| formula | symmetry | system | functional | remark | result | observed |
|---|---|---|---|---|---|---|
| glassy Se-Ge (41 at.% Ge, balance Se) | - | - | r2SCAN+rVV10 | a learned potential made the glass; its conductivities tend to be high | minimum thermal conductivity at 300 K (Cahill-Pohl model) 0.31 W m⁻¹ K⁻¹; Cahill–Pohl κ_min(T → ∞) 0.31 W m⁻¹ K⁻¹; longitudinal acoustic (LA) sound velocity v_LA 2.47 km s⁻¹; transverse sound velocity 1.36 km s⁻¹ | - |
| OPrSbZn | P4/nmm | at 300 K | r²SCAN | - | cubic anharmonicity of the forces at classical thermal amplitudes as a percentage of the harmonic term 20; percentage of the inverse lifetime of heat-carrying phonons due to four-phonon collisions 13; off-diagonal contribution to lattice thermal conductivity in percent 3 | - |
| rock-salt InN | Fm-3m | - | DFT-LDA | without LO-TO splitting | ω_max(Γ) 288 cm-1 | InN (F-43m): highest zone-centre phonon = 457 cm⁻¹ (film, Raman scattering) |
| Zn2OS | I-42d | - | r²SCAN | - | hole effective mass m_h* in the (001) plane 2.3 m0; hole effective mass along c 0.68 m0 | - |
| alpha-quartz SiO2 | P3221 | Hf on Si's site next to interstitial Cu | r²SCAN | - | binding energy of the complex for Hf_Si⁰ + Cuᵢ⁺² ⇌ (Hf_Si–Cuᵢ)⁺² (positive = bound) 0.36 eV; binding energy of the complex for Hf_Si⁰ + Cuᵢ⁺¹ ⇌ (Hf_Si–Cuᵢ)⁺¹ (positive = bound) 0.29 eV | - |
| Ag₂AuSc | I-4m2 | - | r²SCAN | - | scandium electric field gradient (V_zz) 0.94 ×10²¹ V/m²; electric field gradient asymmetry η at the scandium nucleus 0.00; absolute value of eQV_zz/h at the scandium nucleus 4.98 MHz; highest pure quadrupole resonance frequency of scandium 1.07 MHz | - |
| NO₂Sc₆ | R-3 | - | r²SCAN | - | D(E_F) 0.43 per eV per atom | - |
| BaCaCrF₇(111) slab | P2/c | top layer F (out of 3 F), then 4 F, 2 F (out of 3 F) and CrF | r2SCAN+U | - | computed surface band gap 2.45 eV | - |